Calculated properties

When BiPuO4 in No. 141 is calculated with r2SCAN+U, the energy above hull is 69 meV/atom, the states at Fermi level is 0.26 per eV per atom, the unenhanced Sommerfeld coefficient is 3.66 mJ/(mol K²), the density is 10.76 g/cm³ and the states at Fermi level with spin-orbit coupling is 0.27 per eV per atom.
When LiNi5 in No. 65 is calculated with PBEsol+DMFT, the electronic heat capacity coefficient γ is 86.34 mJ/(mol K²).
We ran DFT (r2SCAN) on ScInF6 in No. 148 and found that its isochoric heat capacity (50 K) is 38.4 J/(mol K), its isochoric heat capacity (100 K) is 88.8 J/(mol K), its isochoric heat capacity (200 K) is 144.0 J/(mol K), its isochoric heat capacity (298 K) is 168.0 J/(mol K), its isochoric heat capacity (600 K) is 190.4 J/(mol K) and its isochoric heat capacity (1000 K) is 196.0 J/(mol K).
When ScRuNOF6 in No. 41 is calculated with r2SCAN+rVV10, harmonic, the ratio of the lowest phonon gap's upper edge to its lower (1 if there is no gap) by r2SCAN is 1.05, the zero-point energy by r2SCAN is 68.9 meV per atom and the vibrational entropy at 298 K by r2SCAN is 223 J/(mol K).
We ran PBEsol+DMFT on the (111) surface of RhNi3 in Pm-3m (4.1 Å film) and found that its electronic heat capacity coefficient γ is 74.80 mJ/(mol K²).
We ran PBEsol+DMFT on TiTaNiGa5 in P4/mmm (on the lattice of TiTaNiAl5) and found that its electronic heat capacity coefficient γ is 25.192 mJ/(mol K²).
We ran DFT (r2SCAN) on BaTb2ZnO5 in No. 62 and found that its vibrational entropy (50 K) is 18.9 J/(mol K), its vibrational entropy (100 K) is 64.8 J/(mol K), its vibrational entropy (200 K) is 154.8 J/(mol K), its vibrational entropy (298 K) is 225.0 J/(mol K), its vibrational entropy (600 K) is 367.2 J/(mol K) and its vibrational entropy (1000 K) is 478.8 J/(mol K).
We ran DFT (r2SCAN) on Ca2NiPtN in No. 123 and found that its energy above hull is 45 meV/atom, its cohesive energy is 4.66 eV/atom, its states at Fermi level is 0.07 per eV per atom, its unenhanced Sommerfeld coefficient is 0.80 mJ/(mol K²), its density is 6.67 g/cm³ and its formation energy with spin-orbit coupling is -0.766 eV/atom.
We ran DFT (r2SCAN) on SrPd6Bi4 in P-6m2 and found that its energy above hull is 74 meV/atom, its cohesive energy is 3.59 eV/atom, its states at Fermi level is 0.44 per eV per atom, its unenhanced Sommerfeld coefficient is 11.6 mJ/(mol K²), its density is 10.87 g/cm³ and its formation energy with spin-orbit coupling is -0.308 eV/atom.
When Ta5Nb4Ru in No. 123 is calculated with DFT (r2SCAN), the energy above hull is 39 meV/atom, the cohesive energy is 7.29 eV/atom, the states at Fermi level is 1.02 per eV per atom, the unenhanced Sommerfeld coefficient is 24.2 mJ/(mol K²), the density is 13.06 g/cm³ and the formation energy with spin-orbit coupling is -0.113 eV/atom.
When ZnTiTeO6 in No. 163 is calculated with DFT (r2SCAN), the vibrational entropy (50 K) is 10.8 J/(mol K), the vibrational entropy (100 K) is 39.6 J/(mol K), the vibrational entropy (200 K) is 103.5 J/(mol K), the vibrational entropy (298 K) is 162.0 J/(mol K), the vibrational entropy (600 K) is 293.4 J/(mol K) and the vibrational entropy (1000 K) is 401.4 J/(mol K).
When MnCo5P in No. 123 is calculated with PBEsol+DMFT, the electronic heat capacity coefficient γ is 50.323 mJ/(mol K²).
When Ni6ZnGe in No. 187 is calculated with DFT (r2SCAN), the energy above hull is 22 meV/atom, the cohesive energy is 4.32 eV/atom, the states at Fermi level is 0.71 per eV per atom, the unenhanced Sommerfeld coefficient is 13.44 mJ/(mol K²) and the density is 9.22 g/cm³.
We ran PBEsol+DMFT on Cr3PtN in No. 115 and found that its electronic heat capacity coefficient γ is 29.540 mJ/(mol K²).
We ran DFT (r2SCAN) on Hf2NbRh5 in No. 55 and found that its energy above hull is 0.0 meV/atom, its cohesive energy is 6.61 eV/atom, its states at Fermi level is 0.40 per eV per atom, its unenhanced Sommerfeld coefficient is 7.52 mJ/(mol K²), its density is 12.6 g/cm³ and its formation energy with spin-orbit coupling is -0.814 eV/atom.
When Sc8CuAg2 in No. 12 is calculated with DFT (r2SCAN), the energy above hull is 40 meV/atom, the cohesive energy is 3.93 eV/atom, the states at Fermi level is 0.73 per eV per atom, the unenhanced Sommerfeld coefficient is 18.9 mJ/(mol K²) and the density is 4.45 g/cm³.
When SrCuSbOSe2 in No. 11 is calculated with DFT (r2SCAN), the isochoric heat capacity (50 K) is 58.8 J/(mol K), the isochoric heat capacity (100 K) is 102.6 J/(mol K), the isochoric heat capacity (200 K) is 130.2 J/(mol K), the isochoric heat capacity (298 K) is 139.2 J/(mol K), the isochoric heat capacity (600 K) is 147.0 J/(mol K) and the isochoric heat capacity (1000 K) is 148.8 J/(mol K).
When MgFePd4Ga2 in P4/mmm is calculated with DFT (r2SCAN), the energy above hull is 56 meV/atom, the cohesive energy is 4.10 eV/atom, the states at Fermi level is 0.47 per eV per atom, the unenhanced Sommerfeld coefficient is 8.80 mJ/(mol K²) and the density is 9.22 g/cm³.
We ran PBEsol+DMFT on Mn2FeB2 in No. 127 and found that its electronic heat capacity coefficient γ is 62.60 mJ/(mol K²).
When BaSe2 in No. 15 is calculated with r2SCAN+rVV10, the isochoric heat capacity (50 K) is 39.3 J/(mol K), the isochoric heat capacity (100 K) is 60.3 J/(mol K), the isochoric heat capacity (200 K) is 70.5 J/(mol K), the isochoric heat capacity (298 K) is 72.9 J/(mol K), the isochoric heat capacity (600 K) is 74.4 J/(mol K) and the isochoric heat capacity (1000 K) is 74.7 J/(mol K).
We ran PBEsol+DMFT on MgTi2Ta in Cmmm and found that its electronic heat capacity coefficient γ is 12.364 mJ/(mol K²).
We ran r2SCAN+rVV10, harmonic on Sr5Ge2Te2 in No. 64 and found that its ratio of the lowest phonon gap's upper edge to its lower (1 if there is no gap) by r2SCAN is 1, its zero-point energy by r2SCAN is 19.9 meV per atom and its vibrational entropy at 298 K by r2SCAN is 387.9 J/(mol K).
When V(PO4)F in C2/c is calculated with r2SCAN+rVV10, quasi-harmonic to first order, at constant pressure, with the electrons' part, if any, the heat capacity at constant pressure at 300 K by r2SCAN is 116.2 J/(mol K).
As measured, BaPd2As2 (I4/mmm) has a Sommerfeld coefficient of 6.1 mJ/(mol K²) (by heat capacity, on single crystals). We ran PBEsol+DMFT on ThCr2Si2-type BaPd2As2 (at 1.5 GPa) and found that its electronic heat capacity coefficient γ is 4.830 mJ/(mol K²).
When La2Pt3Al4Si2 in No. 65 is calculated with DFT (r2SCAN), the energy above hull is 18 meV/atom, the cohesive energy is 5.50 eV/atom, the states at Fermi level is 0.43 per eV per atom, the unenhanced Sommerfeld coefficient is 11.2 mJ/(mol K²), the density is 7.96 g/cm³ and the formation energy with spin-orbit coupling is -1.078 eV/atom.
We ran DFT (r2SCAN) on Y5Ru4Ag in No. 123 and found that its energy above hull is 14 meV/atom, its cohesive energy is 5.21 eV/atom, its states at Fermi level is 0.47 per eV per atom, its unenhanced Sommerfeld coefficient is 11.2 mJ/(mol K²) and its density is 7.79 g/cm³.
When TaMoFe4 in No. 164 is calculated with PBEsol+DMFT, the electronic heat capacity coefficient γ is 34.446 mJ/(mol K²).
We ran DFT (r2SCAN) on MnFe2Pt in I4/mmm and found that its energy above hull is 157 meV/atom, its cohesive energy is 4.78 eV/atom, its states at Fermi level is 0.62 per eV per atom, its unenhanced Sommerfeld coefficient is 5.80 mJ/(mol K²), its density is 11.27 g/cm³ and its formation energy with spin-orbit coupling is -0.220 eV/atom.
When TiNiSi4 in No. 166 is calculated with PET-OMAD-S (machine-learned potential), the lowest optical phonon at the zone centre (negative if imaginary) is 164.6 cm⁻¹, the mean linear thermal expansion coefficient at 300 K is 9.199 10⁻⁶/K, the thermal expansion coefficient across the c axis at 300 K is 12.11 10⁻⁶/K, the thermal expansion coefficient along the c axis at 300 K is 3.389 10⁻⁶/K, the mean Grüneisen parameter at 300 K is 1.549 and the heat capacity at constant pressure at 300 K is 128.88 J/(mol K).
When Mg4In3Ga2 in No. 12 is calculated with DFT (r2SCAN), the energy above hull is 41 meV/atom, the cohesive energy is 2.30 eV/atom, the states at Fermi level is 0.30 per eV per atom, the unenhanced Sommerfeld coefficient is 6.39 mJ/(mol K²) and the density is 4.90 g/cm³.
When L12 TaRh3 is calculated with DFT (r2SCAN), the isochoric heat capacity (50 K) is 24.0 J/(mol K), the isochoric heat capacity (100 K) is 63.2 J/(mol K), the isochoric heat capacity (200 K) is 88.0 J/(mol K), the isochoric heat capacity (298 K) is 94.4 J/(mol K), the isochoric heat capacity (600 K) is 98.4 J/(mol K) and the isochoric heat capacity (1000 K) is 99.2 J/(mol K).
When Ca3Ni2Ga3 in No. 63 is calculated with DFT (r2SCAN), the energy above hull is 41 meV/atom, the cohesive energy is 3.46 eV/atom, the states at Fermi level is 0.47 per eV per atom, the unenhanced Sommerfeld coefficient is 8.80 mJ/(mol K²) and the density is 4.49 g/cm³.